Compound & Symmetry & Case & Method & Remark & Result & experimental value \\
\hline
KNaSO$_{4}$ & P3m1 & - & r2SCAN & - & volume 14 Å³ per atom & volume 13.96 Å³/atom (diffraction) \\
hematite (Fe$_{2}$O$_{3}$) & - & double counting: following, kelvin: 600 & PBEsol+DMFT at 600 K, paramagnetic & - & paramagnet's gap by DMFT 4.0 eV; paramagnet's largest lasting local moment along one axis by DMFT 4.7 μB; largest instantaneous local moment along one axis by DMFT 4.73 μB & Fe2O3 (hematite, R-3c): band gap 2.1 eV (n-type) \\
OsPS & P2$_{1}$/c & - & r2SCAN & - & density 9.23 g/cm³; energy above competing phases 74 meV/atom; cohesive energy 5.39 eV/atom & density 9.24 g/cm³ (arsenopyrite type, 298 K, X-ray density) \\
BeP$_{2}$O$_{6}$ & P6/mcc & - & HSE06 & - & calculated band gap 7.7 eV & - \\
ScH$_{2}$ & Fm$\bar{3}$m & constrained to the TiH$_{2}$ lattice & r2SCAN & - & density of states within about 0.2 eV of the Fermi level 0.180 states/eV per atom; mean Fermi velocity 6.838 10⁵ m/s & - \\
RbFePdF6 & Pnma & - & r²SCAN+U & - & volume 16 Å³ per atom & - \\
K$_{4}$H$_{3}$Br & Pm$\bar{3}$m & - & PBEsol & - & density 1.784 g/cm³; mean distance to the nearest neighbour 3.031 Å; lattice constant a 6.062 Å; mean distance from Br to its 6 nearest neighbours 3.031 Å; mean distance from H to its 6 nearest neighbours 3.031 Å & - \\
Co$_{4}$NiAl$_{5}$ & P4/m & under biaxial strain of -1.2% in the (001) plane & MEAM (force field) & - & energy relative to the unstrained cell 2.731 meV/atom; mean in-plane stress, positive in tension -3.203 GPa & - \\
LiAgF$_{2}$ & Pmn2$_{1}$ & - & PBE & - & lattice constant a 3.133 Å; lattice constant b 6.800 Å; lattice constant c 5.081 Å; density 4.688 g/cm³; mean distance to the nearest neighbour 1.985 Å; shortest distance between two atoms 1.869 Å & - \\
CoIn$_{2}$VO$_{6}$ & Pc & - & r²SCAN+U & - & largest atomic moment 2.56 μB; magnetisation 0.43 T; lead of parallel spins over the best other order 2 meV per magnetic atom & - \\
ordered Ga$_{0.5}$Al$_{0.5}$N(11$\bar{2}$0) surface & P3m1 & 4.7-Å-thick slab & PET-OMat-S (machine-learned potential) & - & surface energy 2.0 J/m² & - \\
wurtzite Si$_{0.5}$Ge$_{0.5}$ & P6$_{3}$mc & - & PBE & doubtful & electron effective mass 0.28 electron masses & - \\
ScOI & Pmmn & - & r²SCAN+D4 & - & barrier to sliding 3.25 meV/Å²; barrier to sliding, at the harder gap if there are two 3.25 meV/Å² & - \\
PdTeSe & P3m1 & neutral palladium self-interstitial, 27-atom supercell, referenced to the pure elements & PET-MAD-S 1.6 (machine-learned potential) & - & formation energy 0.0 eV & - \\
Zr$_{6}$CO$_{2}$ & P$\bar{3}$1m & - & linear response in PBEsol & - & electron-phonon coupling λ 1.00 & - \\
Na$_{2}$ZnSiS$_{4}$ & I$\bar{4}$ & - & PBEsol & - & largest longitudinal piezoelectric stress coefficient 0.60 C/m²; hydrostatic piezoelectric coefficient 0.0 pC/N; largest coupling of a longitudinal thickness vibration 6.9 %; largest transverse coefficient e31,f of a clamped film 1.69 C/m² & - \\